DFT results

## tetragonal Ba1 H1 N1 (No. 107)
PET-OMAD-S (machine-learned potential) results
formation energy: -0.66 eV per atom
measured: Ba1 H1 N1 (Fm-3m): formation enthalpy = -225 kJ/mol (298 K)

## hexagonal Fe2 Ge1 (No. 194)
PBEsol+SOC results
density of electronic states g(E) within roughly 0.2 eV on either side of the Fermi level: 0.980 states/eV per atom
max. atomic spin moment ms: 2.249 μB
largest absolute orbital contribution to an atom's magnetic moment: 0.049 μB

## rhombohedral Co1 Ga4 Ir2 Sc1 (No. 166)
r2SCAN results
Co NQCC (absolute value): 6.60 MHz
highest NQR transition frequency for Co: 1.40 MHz

## tetragonal Ge3 Nb1 Ta4 (No. 140), (211) facet
r2SCAN results
surface energy σ: 2.27 J m⁻²

## orthorhombic Ga1 Pd3 Y4 (No. 25)
r2SCAN results
formation energy: -0.86 eV per atom

## orthorhombic Be1 Rb1 S3 Sc1 (No. 63)
r2SCAN results
convex hull distance ΔE_hull: 0.0 meV atom⁻¹
E_coh per atom: 4.66 eV per atom
mass per unit volume: 2.91 g cm⁻³

## tetragonal Ag2 Be1 Ge1 Se4 (No. 82), vacant Se site
r2SCAN with HSE06 band edges results
number of unpaired electrons (q = +2): 0.00
number of unpaired electrons (q = +1): 1
number of unpaired electrons (q = 0): 0.00
number of unpaired electrons (q = -2): 0.00

## Y2RhSi2 (C2/m), dilute Mg solute
r2SCAN results
remark: it replaces Si; with a chemical potential of -1.41 eV for the replaced atom
heat of solution with respect to the pure elemental solute: 0.49 eV

## spinel trizirconium tetranitride
r2SCAN results
per-atom electron population of the occupied Zr(4d) states: 2.0
centroid of the occupied Zr 4d PDOS (E_VBM = 0): -2.99 eV
per-atom electron population of the occupied N(2p) states: 4.2
centroid of the occupied N 2p PDOS (E_VBM = 0): -2.34 eV

## rock salt zirconium(III) nitride
PBEsol+SOC results
density of electronic states g(E) within roughly 0.4 eV on either side of the Fermi level: 0.331 states/eV per atom

## K2HgZnH4 (I-42m), (101) surface
r2SCAN results
surface energy σ: 0.11 J m⁻²

## MgHfZr (P21/m), 2 + 2 superlattice
PBEsol results
V/N: 22.3 Å^3/atom

## monoclinic O9 Sc1 V3 (No. 15)
r2SCAN results
mean Bader effective charge QB of Sc: 2.19 e
mean Bader effective charge QB of V: 2.31 e
mean Bader effective charge QB of O: -1.01 e

## orthorhombic Cu4 Ir1 Ni3 (No. 35)
HISS results
remark: doubtful
V/N: 12.3 Å^3/atom

## KPbGaF6 (P312)
r2SCAN results
per-atom electron population of the occupied Ga(4s) states: 0.4
centroid of the occupied Ga 4s PDOS (E_VBM = 0): -5.63 eV
per-atom electron population of the occupied Ga(4p) states: 0.6
centroid of the occupied Ga 4p PDOS (E_VBM = 0): -3.91 eV
per-atom electron population of the occupied F(2p) states: 5.6
centroid of the occupied F 2p PDOS (E_VBM = 0): -2.48 eV

## tetragonal Ba2 O4 V1 (No. 139), (100) biaxial strain, ε = +3%
HSE06 results
lowest zone-center optical phonon frequency (negative if imaginary): -197.1 cm-1

## cubic Fe1 N1 Sc3 (No. 221)
PBEsol results
lowest zone-center optical phonon frequency (negative if imaginary): 94.76 cm-1

## FER-type zeolite silicon(IV) oxide (No. 71)
r2SCAN results
remark: has imaginary modes
maximum imaginary frequency in the phonon spectrum (given as negative): -45 cm-1
max. phonon frequency: 1283 cm-1
highest zone-center longitudinal optical phonon frequency: 1279 cm-1

## tetragonal As1 B2 P1 (No. 115)
r2SCAN results
hole Fröhlich coupling constant: 0.007
hole polaron binding energy: 0.61 meV
effective mass of the hole polaron: 0.32 mₑ
mean LO phonon frequency ωLO: 87 meV

## trigonal O6 Sr1 Ta1 U1 (No. 163)
r2SCAN+U results
convex hull distance ΔE_hull: 48 meV atom⁻¹
mass per unit volume: 7.15 g cm⁻³

## monoclinic strontium gallate (No. 14), Li dopant on a Sr site, 4e Wyckoff site, (x, y, z) = (0.22, 0.61, 0.23)
HSE06 results
(+/0) thermodynamic transition level above the valence band edge: 0.38 eV
(+/0) thermodynamic transition level below the conduction band edge: 4.19 eV
(0/-) thermodynamic transition level above the valence band edge: 1.09 eV
(0/-) thermodynamic transition level below the conduction band edge: 3.48 eV

## tetragonal Ga1 Nb1 V2 (No. 123)
r2SCAN results
dip position in the reflection spectrum: 480 nm
dip reflectance: 49 %

## tetragonal elemental tantalum (No. 136)
r2SCAN results
shear modulus G: 65.7 GPa
Young modulus: 178 GPa
Poisson's coefficient ν: 0.36
mass per unit volume: 16.3 g cm⁻³
B: 205 GPa
elastic anisotropy index Aᵁ: 0.36
measured: density = 16.326 g/cm³ (β); Ta (Im-3m): shear modulus = 70 GPa, Poisson's ratio = 0.35 (annealed); Ta (P42/mnm): Young's modulus = 188 GPa (film, nanoindentation); Ta (bcc, Im-3m): bulk modulus = 192 GPa (single crystal, 300 K, adiabatic)

## trigonal barium manganese niobate (No. 164), for T = 600 K
r2SCAN+U results
κph: 2.1 W m⁻¹ K⁻¹
isotopically pure lattice thermal conductivity: 2.1 W m⁻¹ K⁻¹
phonon thermal conductivity for a grain size of 100 nm: 1.9 W m⁻¹ K⁻¹
lattice thermal diffusivity: 0.77 mm²/s
CV: 2.79 MJ/(m³ K)
heat-capacity-weighted anharmonic linewidth-to-frequency ratio in percent: 6.8